Calculated properties

PBEsol run on scheelite WSrO₄ finished: Hill shear modulus = 31.87 GPa, Hill-averaged Young's modulus = 83.27 GPa, elastic stiffness c11 = 120.0 GPa, elastic stiffness c12 = 64.57 GPa, elastic stiffness c13 = 44.26 GPa, elastic stiffness c33 = 104.7 GPa
PET-OMAD-S (machine-learned potential) run on tetragonal PtIr (P4/mmm, No. 123) finished: Hill shear modulus = 143.4 GPa, Hill-averaged Young's modulus = 370.8 GPa, highest Γ-point phonon frequency of the simulation cell = 196.2 cm^-1, ΔH_mix from the Fm3̄m end members Pt and Ir = 89.18 meV per atom, Poisson's ratio (Voigt–Reuss–Hill average) = 0.292, aggregate compressional wave velocity V_P = 4.701 km s⁻¹
PBEsol run on cubic perovskite CaKF₃ finished: Hill shear modulus = 26.74 GPa, Hill-averaged Young's modulus = 68.73 GPa, elastic stiffness c11 = 121.2 GPa, elastic stiffness c12 = 19.34 GPa, elastic stiffness c44 = 16.85 GPa
PET-OMAD-S (machine-learned potential) run on orthorhombic ZrCo₂Si₂ (Fmmm, No. 69) finished: Hill shear modulus = 106.6 GPa, Hill-averaged Young's modulus = 267.5 GPa, highest Γ-point phonon frequency of the simulation cell = 505.3 cm^-1, Poisson's ratio (Voigt–Reuss–Hill average) = 0.255, aggregate compressional wave velocity V_P = 6.953 km s⁻¹, polycrystalline shear wave velocity = 3.987 km s⁻¹
PBEsol run on tetragonal SnGeSi₄ (I4̄m2, No. 119) finished: Hill shear modulus = 50.28 GPa, Hill-averaged Young's modulus = 124.0 GPa, elastic stiffness c11 = 152.5 GPa, elastic stiffness c12 = 27.52 GPa, elastic stiffness c13 = 52.20 GPa
PET-OMAD-S (machine-learned potential) run on cubic Li₃NaS₂ (Pn3̄m, No. 224) finished: Hill shear modulus = 15.32 GPa, Hill-averaged Young's modulus = 40.30 GPa, highest Γ-point phonon frequency of the simulation cell = 409.4 cm^-1, alloy formation enthalpy from the Fm3̄m parent compounds Li₂S and Na₂S = 70.90 meV per atom, Poisson's ratio (Voigt–Reuss–Hill average) = 0.316, aggregate compressional wave velocity V_P = 5.774 km s⁻¹
PET-OMAD-S (machine-learned potential) run on chalcopyrite AlGaAs₂ (I4̄2d, No. 122) finished: Hill shear modulus = 36.82 GPa, Hill-averaged Young's modulus = 92.98 GPa, elastic stiffness c11 = 97.92 GPa, elastic stiffness c12 = 48.75 GPa, elastic stiffness c13 = 49.08 GPa, elastic stiffness c33 = 97.95 GPa
PBE run on KNa3F4 (Pm-3m) finished: Hill shear modulus = 23.78 GPa, Hill-averaged Young's modulus = 59.32 GPa, highest Γ-point phonon frequency of the simulation cell = 344.1 cm^-1, alloy formation enthalpy from the Fm3̄m parent compounds NaF and KF = 70.23 meV per atom, Poisson's ratio (Voigt–Reuss–Hill average) = 0.247, aggregate compressional wave velocity V_P = 5.304 km s⁻¹
PBEsol run on tetragonal Hg₂TeSe (P4̄m2, No. 115) finished: Hill shear modulus = 13.28 GPa, Hill-averaged Young's modulus = 36.34 GPa, highest Γ-point phonon frequency of the simulation cell = 159.1 cm^-1, alloy formation enthalpy from the F4̄3m parent compounds HgTe and HgSe = 10.74 meV per atom, Poisson's ratio (Voigt–Reuss–Hill average) = 0.369, aggregate compressional wave velocity V_P = 2.834 km s⁻¹
LDA run on fluorite CdF₂ (Fm3̄m, No. 225) finished: Hill shear modulus = 35.92 GPa, Hill-averaged Young's modulus = 98.49 GPa, elastic stiffness c11 = 203.6 GPa, elastic stiffness c12 = 88.75 GPa, elastic stiffness c44 = 25.99 GPa [experimental value: shear modulus = 33 GPa, C11 = 184 GPa (cubic), C12 = 67 GPa (cubic), C44 = 21.8 GPa (cubic)]
PBEsol run on ε-ZrH₂ (I4/mmm, No. 139) (remark: doubtful) finished: Hill shear modulus = 33.38 GPa, Poisson's ratio (Voigt–Reuss–Hill average) = 0.390, aggregate compressional wave velocity V_P = 5.668 km s⁻¹, polycrystalline shear wave velocity = 2.403 km s⁻¹, elastic-constant Debye temperature T_D = 389.9 K
PET-MAD-S 1.6 (machine-learned potential) run on SnSe2 (Fd-3m) finished: Hill shear modulus = 22.45 GPa, Hill-averaged Young's modulus = 56.57 GPa, elastic stiffness c11 = 58.94 GPa, elastic stiffness c12 = 29.38 GPa, elastic stiffness c44 = 29.72 GPa, Poisson's ratio (Voigt–Reuss–Hill average) = 0.260
PET-OMAD-S (machine-learned potential) run on geikielite (TiMgO₃) (R3̄, No. 148), pressurized to 2.5 GPa finished: Hill shear modulus = 89.98 GPa, Hill-averaged Young's modulus = 231.3 GPa, elastic stiffness c11 = 335.2 GPa, elastic stiffness c12 = 151.8 GPa, elastic stiffness c13 = 100.9 GPa, elastic stiffness c33 = 263.9 GPa
PBEsol run on rhombohedral ZnCdSe₂ (R3m, No. 160) finished: Hill shear modulus = 20.24 GPa, Hill-averaged Young's modulus = 54.28 GPa, elastic stiffness c11 = 86.45 GPa, elastic stiffness c12 = 41.25 GPa, elastic stiffness c13 = 38.97 GPa
PET-OMAD-S (machine-learned potential) run on cubic SnPdMgLi (F4̄3m, No. 216) finished: Hill shear modulus = 34.66 GPa, Hill-averaged Young's modulus = 90.45 GPa, elastic stiffness c11 = 95.02 GPa, elastic stiffness c12 = 68.47 GPa, elastic stiffness c44 = 64.43 GPa, Poisson's ratio (Voigt–Reuss–Hill average) = 0.305
PBE+D3(BJ) run on brucite MgH₂O₂, biaxial ε_∥ = +2%, (0001) plane finished: Hill shear modulus = 41.28 GPa, Hill-averaged Young's modulus = 97.29 GPa, elastic stiffness c11 = 148.1 GPa, elastic stiffness c12 = 36.03 GPa, elastic stiffness c13 = 11.80 GPa [experimental value: unstrained MgH2O2 (P-3m1): shear modulus = 35.8 GPa (Brillouin elastic constants); unstrained MgH2O2 (brucite (CdI2-type, trigonal), P-3m1): C12 = 44.4 GPa (single crystal, 300 K, Brillouin spectroscopy); unstrained MgH2O2 (brucite, trigonal, P-3m1): C11 = 156.7 GPa (single crystal, 300 K, Brillouin scattering), C13 = 12 GPa (single crystal, 300 K, Brillouin scattering)]
MACE-MPA-0 (machine-learned potential) run on tetragonal IrRu (P4/mmm, No. 123), same cell size and shape as NbIr finished: Hill shear modulus = 147.0 GPa, Hill-averaged Young's modulus = 339.4 GPa, elastic stiffness c11 = 330.6 GPa, elastic stiffness c12 = 21.62 GPa, elastic stiffness c13 = 109.4 GPa, elastic stiffness c33 = 351.9 GPa
SevenNet-0 (machine-learned potential) run on orthorhombic Ti₂Pb₂P₃F₃ (Pmmm, No. 47) finished: Hill shear modulus = 39.27 GPa, Hill-averaged Young's modulus = 102.7 GPa
PET-OMat-S (machine-learned potential) run on rock salt ScN finished: Hill shear modulus = 152.5 GPa, Hill-averaged Young's modulus = 363.3 GPa, elastic stiffness c11 = 379.3 GPa, elastic stiffness c12 = 104.4 GPa, elastic stiffness c44 = 163.5 GPa, Poisson's ratio (Voigt–Reuss–Hill average) = 0.191
PET-OMAD-S (machine-learned potential) run on rhombohedral Sr₂NBr (R3̄m, No. 166) finished: Hill shear modulus = 29.02 GPa, Hill-averaged Young's modulus = 72.46 GPa, Poisson's ratio (Voigt–Reuss–Hill average) = 0.248, aggregate compressional wave velocity V_P = 4.292 km s⁻¹, polycrystalline shear wave velocity = 2.483 km s⁻¹, elastic-constant Debye temperature T_D = 285.5 K
PET-OMAD-S (machine-learned potential) run on cubic Cd₃ZnSe₄ (P4̄3m, No. 215) finished: Hill shear modulus = 18.16 GPa, Hill-averaged Young's modulus = 48.98 GPa, highest Γ-point phonon frequency of the simulation cell = 194.6 cm^-1, alloy formation enthalpy from the F4̄3m parent compounds ZnSe and CdSe = 7.345 meV per atom, Poisson's ratio (Voigt–Reuss–Hill average) = 0.349, aggregate compressional wave velocity V_P = 3.734 km s⁻¹
PET-OMAD-S (machine-learned potential) run on C15 Bi₂Rb finished: Hill shear modulus = 12.35 GPa, Hill-averaged Young's modulus = 32.63 GPa, elastic stiffness c11 = 45.85 GPa, elastic stiffness c12 = 22.59 GPa, elastic stiffness c44 = 12.86 GPa, Poisson's ratio (Voigt–Reuss–Hill average) = 0.321
PBEsol run on α-quartz BeF2 (P3121) finished: Hill shear modulus = 21.41 GPa, Hill-averaged Young's modulus = 46.12 GPa, elastic stiffness c11 = 43.22 GPa, elastic stiffness c12 = 5.59 GPa, elastic stiffness c13 = 3.65 GPa
PET-OMat-S (machine-learned potential) run on tetragonal ZnNaGe (P4/nmm, No. 129) finished: Hill shear modulus = 19.88 GPa, Hill-averaged Young's modulus = 49.82 GPa, elastic stiffness c11 = 63.93 GPa, elastic stiffness c12 = 9.22 GPa, elastic stiffness c13 = 25.45 GPa, elastic stiffness c33 = 55.28 GPa
PET-OMAD-S (machine-learned potential) run on tetragonal Si₆GeCSn₄ (P4̄m2, No. 115), 1/1 SL finished: Hill shear modulus = 30.98 GPa, Hill-averaged Young's modulus = 81.11 GPa
PET-OMAD-S (machine-learned potential) run on hexagonal ZnKP (P6₃/mmc, No. 194) finished: Hill shear modulus = 26.93 GPa, Hill-averaged Young's modulus = 65.48 GPa, elastic stiffness c11 = 119.3 GPa, elastic stiffness c12 = 33.77 GPa, elastic stiffness c13 = 11.99 GPa, elastic stiffness c33 = 42.47 GPa
PET-OMAD-S (machine-learned potential) run on tetragonal K₂BrCl (P4/mmm, No. 123) finished: Hill shear modulus = 8.70 GPa, Hill-averaged Young's modulus = 22.09 GPa, highest Γ-point phonon frequency of the simulation cell = 137.7 cm^-1, alloy formation enthalpy from the Fm3̄m parent compounds KCl and KBr = 8.686 meV per atom, Poisson's ratio (Voigt–Reuss–Hill average) = 0.270, aggregate compressional wave velocity V_P = 3.362 km s⁻¹
PBEsol run on trigonal Al₂AsP (P3m1, No. 156) finished: Hill shear modulus = 40.89 GPa, Hill-averaged Young's modulus = 104.6 GPa, elastic stiffness c11 = 139.7 GPa, elastic stiffness c12 = 55.59 GPa, elastic stiffness c13 = 40.76 GPa
PET-OMat-S (machine-learned potential) run on Zr2NbC (P63/mmc) finished: Hill shear modulus = 25.30 GPa, Hill-averaged Young's modulus = 71.52 GPa, elastic stiffness c11 = 190.8 GPa, elastic stiffness c12 = 162.9 GPa, elastic stiffness c13 = 76.26 GPa, elastic stiffness c33 = 227.8 GPa
PBE+D3(BJ) run on monoclinic SnZrS₄ (P2/m, No. 10) finished: Hill shear modulus = 22.21 GPa, Hill-averaged Young's modulus = 55.65 GPa, Poisson's ratio (Voigt–Reuss–Hill average) = 0.252
PBEsol run on rock salt BeO finished: Hill shear modulus = 165.0 GPa, Hill-averaged Young's modulus = 406.5 GPa, relative energy vs. the wurtzite polymorph = 425.7 meV per atom, Poisson's ratio (Voigt–Reuss–Hill average) = 0.232 [experimental value: BeO (P63mc): shear modulus = 165 GPa (293 K, polycrystal average from single-crystal data), Young's modulus = 400 GPa (fiber), Poisson's ratio = 0.26 (ceramic)]
LDA run on rock salt KBr finished: Hill shear modulus = 9.74 GPa, Hill-averaged Young's modulus = 25.23 GPa, elastic stiffness c11 = 50.98 GPa, elastic stiffness c12 = 5.31 GPa, elastic stiffness c44 = 5.04 GPa [experimental value: shear modulus = 7.9 GPa (rock salt, single crystal, 300 K, Hill average of single-crystal constants, ultrasonic pulse), Young's modulus = 26.9 GPa (cubic, single crystal), C11 = 34.21 GPa (single crystal, 300 K), C12 = 5.8 GPa (cubic, single crystal, 298 K), C44 = 5 GPa (NaCl type, single crystal)]